Crystal, Space group, Case, expt., Method, Remark, Result
Hf1 Mo1 N1, P3m1, -, -, DFT (PBEsol), -, volume 13.5 Å³/atom
Al1 B4 Li2, R3̄m, -, -, r2SCAN meta-GGA, -, share of sunlight that a flat surface absorbs 45 %; plasmonic quality −ε1/ε2 at 555 nm 0.00; reflectance at 555 nm 40 %; contrast of the reflectance between polarisations at 555 nm 5 points; ratio of the second-greatest to the greatest of the three principal plasma energies 1
Ni1 Si1 Tm1, Pnma, -, -, DFT (PBE), -, formation energy -0.85 eV/atom
Nd1 Sb1 Te3 Y1, Pmm2, "wavelength: 633, thickness: 10", -, r2SCAN+rVV10, -, yellowness b* -10; chroma C* 11; share of sunlight that a flat surface absorbs 52 %; transmittance of daylight through a film 10 nm thick 52 %; width of the hyperbolic range of photon energy 1.29 eV; contrast of the reflectance between polarisations at 633 nm 12 points
B6 Y1, Pm3̄m, +4.5% biaxial strain in the (001) plane, -, DFT (PBE), -, density of states within about 0.2 eV of the Fermi level 0.135 states/eV per atom
wurtzite AlN, P6₃mc, -, -, r2SCAN meta-GGA, -, hole mass (harmonic mean over directions) 0.683 m_e
CuGaO3, R-3, -, -, r2SCAN meta-GGA, -, density 6.28 g/cm³; cohesive energy 4.33 eV/atom
Ga1 N3 Sc2, P3̄m1, -, -, DFT (PBEsol), -, lowest optical phonon at the zone centre (negative if imaginary) 115.7 cm⁻¹; mean lattice thermal conductivity at 300 K 10.61 W/(m K); lattice thermal conductivity across the c axis at 300 K 12.01 W/(m K); mean lattice thermal conductivity at 300 K with a single isotope of each element 10.66 W/(m K)
Pb1 Se3 Ti1, P4mm, -, -, r2SCAN meta-GGA, -, volume 28.5 Å³/atom
NbNiP2, Pnma, -, volume 13.78 Å³/atom (diffraction), r2SCAN meta-GGA, -, volume 13.7 Å³/atom
Li1 Se2 Zr1, P3̄m1, -, -, r2SCAN+rVV10, -, density 5.34 g/cm³; cohesive energy 4.81 eV/atom; states at Fermi level 0.39 per eV per atom
I1 S4, P2₁, -, -, r2SCAN+D4, -, density 2.69 g/cm³; energy above competing phases 23 meV/atom
TlCuGa2O4, C2, -, -, HSE06+D3, -, formation energy -1.28 eV/atom
fcc Rh, -, -, -, DFT (PBEsol), -, density of states within about 0.4 eV of the Fermi level 1.442 states/eV per atom
Al1 Ga1 O3, R32, -, "Al1 Ga1 O3 (alloy, R-3c): band gap 6.45 eV (film, XPS energy-loss onset)", HSE06@PBE, -, calculated widest gap near the Fermi level 5.470 eV; calculated gap between filled and empty levels 5.470 eV
2H-WSe₂, P6₃/mmc, "-3.6% biaxial strain in the (0001) plane, other dimensions held", -, optB88-vdW, -, lowest optical phonon at the zone centre (negative if imaginary) 24.16 cm⁻¹
K3 O3 Tl1, P2₁/c, -, -, r2SCAN meta-GGA, -, volume 20.5 Å³/atom
Bi2 Sb2 Se1 Te5, P2/m, "two-dimensional (2D) nanosheet, 1 layer", -, PBE+D3(BJ), doubtful, cleavage energy 0.41 J/m2
Ag1 F3 Mn1, R3̄c, start: r²SCAN, -, G0W0@r2SCAN, -, band gap by G0W0 from r2SCAN 3.41 eV; least direct gap within one spin by G0W0 from r2SCAN 3.51 eV; splitting of the conduction edge between the spins by G0W0 from r2SCAN 0.00 eV; splitting of the valence edge between the spins by G0W0 from r2SCAN 0.00 eV
InGaN2, R3m, -, -, PET-OMat-S (machine-learned potential), -, volume 13.9 Å³/atom
Ti2ZrC3, I4/mmm, -, -, DFT (PBEsol), without LO-TO splitting, highest zone-center phonon 669 cm-1
Cd2 Mg1 S3, P3̄m1, -, -, r2SCAN+rVV10, -, calculated band gap 1.43 eV
ordered Zr₀.₂₅Ti₀.₇₅C, Pm3̄m, -, -, PET-OMAD-S (machine-learned potential), -, shear modulus (Hill average) 142.8 GPa; Young's modulus (Hill average) 354.5 GPa; highest zone-centre vibration of the computed cell 664.7 cm⁻¹; energy of mixing from ZrC and TiC in the Fm-3m structure 81.65 meV/atom; Poisson's ratio (Hill average) 0.241; longitudinal speed of sound in a polycrystal 8.747 km/s
cubic Mn₃Ga, Fm3̄m, -0.5% biaxial strain in the (001) plane, -, SevenNet-l3i5 (machine-learned potential), not the ground state, volume 11.9 Å³/atom